Calculated properties

Crystal  Space group  Case  Method  Remark  Result
Ba$_6$BiP$_3$  No. 11  electron transport  HSE06+SOC  -  Seebeck coefficient at 900 K and a carrier concentration of 1e+18 cm⁻³ -128 μV K⁻¹; Seebeck coefficient at 900 K and a carrier concentration of 1e+19 cm⁻³ -430 μV K⁻¹; Seebeck coefficient at 900 K and a carrier concentration of 1e+20 cm⁻³ -263 μV K⁻¹; Seebeck coefficient at 900 K and a carrier concentration of 1e+21 cm⁻³ -94 μV K⁻¹
LaSnOSe$_2$  No. 129  -  r²SCAN+rVV10  metallic, and in good metals electrons carry most of the heat  Pugh ratio (K/G) 2.15; longitudinal sound velocity 3.62 km/s; transverse speed of sound 1.94 km/s; mean sound speed 2.16 km/s; T$_D$ 225 K; κ$_{min}$ 0.51 W/(m K)
LaMgSn6  P4/mmm  -  r2SCAN meta-GGA  -  Drude plasma frequency 5.44 eV; √⟨v_F²⟩ 8.24 ×10⁵ m/s; ρ$_{0λ}$ product 14.8 ×10⁻¹⁶ Ω m²; minimum plasma energy ħω_p 4.83 eV; Drude plasma energy (maximum over directions) 5.73 eV; resistivity scaling figure of merit ρλ for the best axis 13.7 ×10⁻¹⁶ Ω m²
TlPd2F5  Imma  -  r2SCAN meta-GGA  -  Tl 6s PDOS per atom integrated over occupied states 1.9; DOS-weighted average of E − E$_{VBM}$ over occupied Tl 6s states -3.64 eV; Tl 6p PDOS per atom integrated over occupied states 0.3; DOS-weighted average of E − E$_{VBM}$ over occupied Tl 6p states -4.82 eV; Pd 4d PDOS per atom integrated over occupied states 8.4; DOS-weighted average of E − E$_{VBM}$ over occupied Pd 4d states -2.51 eV
PbTi3O7  P21/m  -  r2SCAN meta-GGA  -  O 2p PDOS per atom integrated over occupied states 4.9; DOS-weighted average of E − E$_{VBM}$ over occupied O 2p states -2.97 eV
MnFe$_5$Si$_4$  No. 12  -  r2SCAN meta-GGA  -  volume per atom 10.4 Å³ per atom
C7H7NO5S  P-1  -  r²SCAN+rVV10  -  energy above hull (E$_{hull}$) 394 meV atom⁻¹; E$_{coh}$ 4.72 eV atom⁻¹; ρ 1.73 g/cm^3
RbPbIF$_2$  No. 63  -  r2SCAN meta-GGA  -  average net Bader charge per Rb atom 0.86 e; average net Bader charge per Pb atom 1.47 e; average net Bader charge per I atom -0.73 e; average net Bader charge per F atom -0.80 e
beta-NaCaAlF$_6$  -  -  a hybrid's calculation of manganese's light (HSE06 ΔSCF on r²SCAN+U's structure, scaled to measurement)  -  Mn²⁺ emission energy 2.447 eV
Ca11AlBi9  Iba2  -  r²SCAN+rVV10  -  volume per atom 30.9 Å³ per atom
La5Zn4Sn  P4/mmm  -  r2SCAN meta-GGA  -  La 5d PDOS per atom integrated over occupied states 2.6; occupied La 5d band center relative to the Fermi level -1.58 eV; La 4f PDOS per atom integrated over occupied states 0.2; occupied La 4f band center relative to the Fermi level -0.99 eV; Zn 3d PDOS per atom integrated over occupied states 9.9; occupied Zn 3d band center relative to the Fermi level -7.15 eV
Ca$_5$V$_3$O$_{13}$  No. 176  -  r2SCAN meta-GGA  -  CBM effective mass 13.00 m0